Simulation summary

Task: estimate the DFT (r2SCAN) result for a (0001) slab of PbMgO₃ (R3̄).
Answer: surface ionization potential (IP) 6.38 eV

Q: What does r2SCAN+U give for a (111) slab of TiWO₄ (Cmmm) (terminated by 2 O over TiW, from the bulk band edges)?
A: The surface ionization potential (IP) is 5.00 eV.

Task: estimate the DFT (r2SCAN) result for a (101̄0) slab of Gd₃CdAlS₇ (P6₃).
Answer: surface ionization potential (IP) 5.41 eV

Task: estimate the r2SCAN+rVV10 result for a (101) slab of Ga₄SnSb₂Se (I4̄2m) (terminated by a half layer of Se over Ga, from the bulk band edges).
Answer: surface ionization potential (IP) 4.89 eV

Q: What does DFT (r2SCAN) give for the (10-10) surface of wurtzite ZnO (P63mc)?
A: The surface ionization potential (IP) is 5.87 eV.
In the lab, it shows a surface ionisation energy of 7.82 eV ((10-10) face).

Q: What does DFT (r2SCAN) give for a (112̄0) slab of Ba₂Mn₂Bi₂O (P6₃/mmc)?
A: The surface ionization potential (IP) is 3.72 eV.

Task: estimate the DFT (r2SCAN) result for a (010) slab of HgZn₂S₃ (Fdd2).
Answer: surface ionization potential (IP) 6.13 eV

Q: What does DFT (r2SCAN) give for a (101̄4) slab of LaYN₂ (R3̄m)?
A: The surface ionization potential (IP) is 3.23 eV.